{"formula": "Hf5TiIn2", "sg": "I4/mmm", "xc": "r²SCAN", "mean atomic volume [Å³/atom]": 21.5}
{"formula": "TiCo", "sg": "Pm-3m", "xc": "EAM (force field)", "mean atomic volume [Å³/atom]": 14.2}
{"formula": "Ba3Y2O6", "sg": "Cmce", "xc": "r²SCAN", "mean atomic volume [Å³/atom]": 18.8}
{"formula": "Ag3Sc3HfTe8", "sg": "R-3m", "xc": "r2SCAN+rVV10", "mean atomic volume [Å³/atom]": 27.9}
{"formula": "Mo3RuIrPt", "sg": "Amm2", "case": "at 12 GPa", "xc": "PET-OMAD-S (machine-learned potential)", "mean atomic volume [Å³/atom]": 14.0}
{"formula": "CsCeSnSe3", "sg": "P21/m", "xc": "r2SCAN+rVV10", "mean atomic volume [Å³/atom]": 36.3}
{"formula": "ordered InAs0.25Sb0.75", "sg": "I222", "xc": "PET-OMat-S (machine-learned potential)", "mean atomic volume [Å³/atom]": 27.1}
{"formula": "AuSbS2", "sg": "Pnma", "xc": "DFT-LDA", "mean atomic volume [Å³/atom]": 22.1}
{"formula": "Sr2YPt4In3", "sg": "P-4m2", "xc": "r²SCAN", "mean atomic volume [Å³/atom]": 24.2}
{"formula": "RbTl2BrF2", "sg": "P21/m", "xc": "r2SCAN+rVV10", "mean atomic volume [Å³/atom]": 26.7}
{"formula": "NiP2Se7", "sg": "P-3m1", "xc": "r2SCAN+rVV10", "mean atomic volume [Å³/atom]": 20.0}
{"formula": "Zr3B4N", "sg": "R-3m", "xc": "r²SCAN", "mean atomic volume [Å³/atom]": 10.8}
{"formula": "Pt2AuCu", "sg": "P4/mmm", "xc": "r2SCAN+D3(BJ)", "mean atomic volume [Å³/atom]": 14.6}
{"formula": "Ag2CdIn2", "sg": "C2/m", "xc": "r²SCAN", "mean atomic volume [Å³/atom]": 21.9}
{"formula": "C24H20Cd2Cl2N12O2", "sg": "P-1", "xc": "r2SCAN+rVV10", "mean atomic volume [Å³/atom]": 11.3}
{"formula": "SrAg6As2", "sg": "P4/mmm", "case": "at 12 GPa", "xc": "PET-MAD-S 1.6 (machine-learned potential)", "mean atomic volume [Å³/atom]": 17.6}
{"formula": "Ba2GdInSe5", "sg": "Cmc21", "xc": "GGA-PBE", "mean atomic volume [Å³/atom]": 31.0, "experiment": "volume = 29.57 Å³/atom (153 K, diffraction)"}
{"formula": "Ca6Mg2N", "sg": "Fm-3m", "xc": "r²SCAN", "mean atomic volume [Å³/atom]": 30.5}
{"formula": "C15 ScAl2", "sg": "Fd-3m", "xc": "BLYP", "mean atomic volume [Å³/atom]": 18.6}
{"formula": "C11H19NO", "sg": "P21", "xc": "r2SCAN+rVV10", "mean atomic volume [Å³/atom]": 7.6}
{"formula": "CrMoN2", "sg": "P4/mmm", "case": "at 6 GPa", "xc": "GGA-PBEsol", "mean atomic volume [Å³/atom]": 9.1}
{"formula": "Sr2CaCu3O6", "sg": "P4/mmm", "xc": "r²SCAN", "mean atomic volume [Å³/atom]": 13.6}
{"formula": "Ga3AlN2P2", "sg": "Cmm2", "xc": "r²SCAN", "mean atomic volume [Å³/atom]": 15.3}
{"formula": "La6Sn3O2", "sg": "I4/mmm", "xc": "r²SCAN", "mean atomic volume [Å³/atom]": 29.3}
{"formula": "minyulite (KAl2(PO4)2(OH)·4H2O)", "xc": "r2SCAN+rVV10", "mean atomic volume [Å³/atom]": 9.1}
{"formula": "Pb3ZnS4", "sg": "P4/mmm", "xc": "GGA-PBEsol", "mean atomic volume [Å³/atom]": 23.8}
{"formula": "LiLa4CuO8", "sg": "Cmmm", "xc": "r²SCAN", "mean atomic volume [Å³/atom]": 13.1, "experiment": "volume = 12.96 Å³/atom (diffraction)"}
{"formula": "ZnSiO3", "sg": "Ibam", "case": "-2% uniaxial strain along [001]", "xc": "r²SCAN", "mean atomic volume [Å³/atom]": 13.9, "experiment": "unstrained ZnSiO3 (C2/c): volume = 11.05 Å³/atom (diffraction)"}
{"formula": "Mg2Pb3S3Se2", "sg": "R-3m", "case": "biaxial ε∥ = +2%, (10-10) plane", "xc": "MACE-MPA-0 (machine-learned potential)", "mean atomic volume [Å³/atom]": 25.1}
{"formula": "PbCuOsO5", "sg": "C2/c", "xc": "r²SCAN", "mean atomic volume [Å³/atom]": 13.4}
{"formula": "Sc3CoIn2", "sg": "P4/mmm", "case": "biaxial ε∥ = +1.2%, (110) plane", "xc": "HSE", "mean atomic volume [Å³/atom]": 20.8}
{"formula": "W3Ge", "sg": "P4/nmm", "xc": "r²SCAN", "mean atomic volume [Å³/atom]": 15.5}